Simulation summary

When CuRhSnS4 (Imma) is calculated with r²SCAN, the formation energy from the elements is -0.6 eV atom⁻¹.
We ran r²SCAN+rVV10 on the francium potassium sulfide FrK₃S₂ (Pmc2₁) and found that its formation energy from the elements is -1.2 eV atom⁻¹.
When the titanium niobium tungsten selenide TiNb₂WSe₈ (Pmm2) is calculated with r²SCAN+D3(BJ), the formation energy from the elements is -0.9 eV atom⁻¹.
We ran r²SCAN on L12 YPd₃ (Pm-3m) and found that its formation energy from the elements is -0.9 eV atom⁻¹. As measured, it has a formation enthalpy of -316 kJ/mol, or -0.8188 eV/atom (direct synthesis calorimetry).
We ran GGA-PBEsol on NbMo2Ge2Si4 (Fmm2) and found that its formation energy from the elements is -0.5 eV atom⁻¹.
We ran MS-PBEl on Ti2C (Fd-3m) and found that its formation energy from the elements is -0.7 eV atom⁻¹.
We ran HSE on CsGeO6I (P312) and found that its formation energy from the elements is -1.0 eV atom⁻¹.
We ran r²SCAN+rVV10 on AuWSiTe₃ (P-1) (spin-paired calculation) and found that its formation energy from the elements is -0.1 eV atom⁻¹.
We ran r²SCAN on α-Ba₂ZrF₈ and found that its formation energy from the elements is -4.2 eV atom⁻¹.
We ran SCAN on NaAl11O17 (P63/mmc) and found that its formation energy from the elements is -3.3 eV atom⁻¹.
When sodium trititanate (P2₁/m) is calculated with vdW-DF3-opt2, the formation energy from the elements is -3.0 eV atom⁻¹. Experiment gives it a formation enthalpy of -3482 kJ/mol (298 K, Kubaschewski's thermochemical tables).
When orthorhombic lanthanum scandate (Pnma) is calculated with r²SCAN, the formation energy from the elements is -3.8 eV atom⁻¹.
When zinc aluminum selenide (Fd-3m) is calculated with r²SCAN, the formation energy from the elements is -0.9 eV atom⁻¹.
When the lithium zirconium iridium germanide LiZrIrGe (F-43m) is calculated with r²SCAN, the formation energy from the elements is -0.9 eV atom⁻¹.
We ran HSE on the tin germanide SnGe (Imm2) (remark: doubtful: it includes the strain energy of another functional's geometry) and found that its formation energy from the elements is 0.0 eV atom⁻¹.
When MgCdGe2P4 (I-4) is calculated with r²SCAN, the formation energy from the elements is -0.3 eV atom⁻¹.